vdW-DF predicts that rhombohedral KNbO₃ in R3m (+1% biaxial strain in the (10-10) plane) has a volume of 14.0 Å³ per atom. In the lab, unstrained KNbO3 (P4mm) shows a volume of 12.98 Å³/atom (diffraction). r2SCAN+rVV10 gives C₁₀H₁₂N₂O₃S in P1̄ a volume of 9.4 Å³ per atom.